Simulation summary

r²SCAN run on RhFe3Ta2 [P63/mmc, no. 194] finished: real part of the dielectric function at 633 nm = -2.6, imaginary relative permittivity (2nk) at 633 nm = 30
HSE06 with spin–orbit coupling run on ordered In0.5Al0.5P [P-4m2, no. 115], mobile electrons finished: largest ratio of power factor to scattering time at room temperature with a thermopower of at least 100 μV/K in magnitude = 8.3 ×10¹⁰ W/(m K² s), largest ratio of power factor to scattering time at 600 K with a thermopower of at least 100 μV/K in magnitude = 39 ×10¹⁰ W/(m K² s)
r2SCAN+rVV10 run on InTl4K3I8 [R-3m, no. 166] finished: mean energy of the filled indium 5s states measured from the valence band edge = -3.02 eV, indium 5p occupation number per atom = 1.0, iodine 5p occupation number per atom = 5.4, mean energy of the filled iodine 5p states measured from the valence band edge = -2.19 eV
perturbation theory (r2SCAN) run on SnBa2Te3 [C2/c, no. 15] finished: electronic contribution to the dielectric constant as entered in AMSET = 7.7
r2SCAN+rVV10 run on rhombohedral InGaZnO4(11-20)/orthorhombic Ag2GeO3(010) interface finished: work of separation (WoS) = 1.46 J/m², shortest distance across the interface = 1.77 Å, interface dipole = 0.05 eV
WC run on Pt4CoFe3(110) surface [P4/mmm, no. 123], slab thickness = 7.6 Å (remark: doubtful: it includes the strain energy of another functional's geometry) finished: surface energy σ = 2.73 J/m²
PET-MAD-S 1.6 (machine-learned potential) run on HgSn2SeTe2 [Imm2, no. 44] finished: lowest q = 0 optical phonon frequency ν_opt (minus sign if imaginary) = -48.21 cm-1
r²SCAN run on Ir5Sr2B4 [Fmmm, no. 69] finished: dNN(Ir–B) = 2.14 Å, dNN(Sr–B) = 3.05 Å
r²SCAN run on RuOF2 [P21] finished: net magnetic moment μ = 0.00 Bohr magnetons per atom
RPBE run on Zr5Te6 [P-3m1], (10-10) surface finished: E_ads(H) from RPBE = -0.45 eV
PET-OMat-S (machine-learned potential) run on ScB6As7 [R3, no. 146], constrained to the AlB6As7 lattice finished: C44 = 54.57 GPa, Hill-averaged Poisson ratio = 0.304, polycrystalline longitudinal elastic wave velocity vl = 6.276 km/s, transverse elastic wave velocity in the polycrystal = 3.330 km/s, ΘD (elastic) = 447.2 K
r2SCAN+rVV10 run on Bi8Pt3Co(001) surface [P2/m, no. 10], spin-restricted finished: E_vac − EF = 4.09 eV
r²SCAN run on Fe2Pt8Au [C2/m] finished: mean Bader charge on iron atoms = 1.00 e, mean Bader charge on platinum atoms = -0.25 e, mean Bader charge on gold atoms = -0.01 e
r²SCAN run on Na3TeF [Pm-3m] finished: average volume per atom = 20.2 Å³/atom
r²SCAN run on Ni7Er3B2 [P63/mmc, no. 194] finished: L* value = 80, colour parameter a* = 3, CIELAB yellow-blue coordinate b* = 3, C* = 4
r²SCAN run on RhNiCaAs2 [P4/nmm, no. 129] finished: L* value = 78, colour parameter a* = -2, CIELAB yellow-blue coordinate b* = 13, C* = 13
HSE06 run on Al2InNAs2 [Imm2, no. 44], (100) in-plane biaxial strain of -2.25% finished: lattice parameter a = 3.933 Å, lattice constant b = 11.10 Å, c-axis lattice parameter = 5.241 Å, crystal density = 4.830 g/cc, mean nearest-neighbor separation = 2.110 Å, shortest N–X distance (X in the first shell) = 1.849 Å
r²SCAN run on Al2YSi2(10-11) surface [P-3m1, no. 164], Al-terminated, with Si beneath finished: change in distance of the outermost Al atoms from the slab midplane on relaxation = -0.42 Å
r2SCAN+rVV10 run on GaSb3STe5 [R3m, no. 160] finished: lowest q = 0 optical phonon frequency ν_opt (minus sign if imaginary) = 12.66 cm-1
r²SCAN run on TaMoTe4 [Pmn21] finished: layer exfoliation energy = 7.8 meV/Å²
OFR2 run on ZrS [Cmcm, no. 63] finished: average volume per atom = 17.4 Å³/atom; vs measured: ZrS (P4/nmm): volume 19.88 Å³/atom (diffraction)
HSE06 run on Na3FeSiO7B [P21/m, no. 11] finished: magnitude of the largest Fe magnetic moment within atomic spheres = 3.59 μB, magnitude of the largest O magnetic moment within atomic spheres = 0.12 μB
r2SCAN+rVV10 run on tetragonal TaAs(101)/orthorhombic Cu2MgSiS4(110) interface (remark: this method failed a lab check: work of separation) finished: work of separation (WoS) = 0.72 J/m²
r²SCAN run on MnCd4S4Se [I-4, no. 82], alternating spin-up and spin-down (110) planes finished: largest single-site spin moment (m_max) = 4.371 μB, total energy relative to the ferromagnetically initialized calculation = -1.41 meV per Mn atom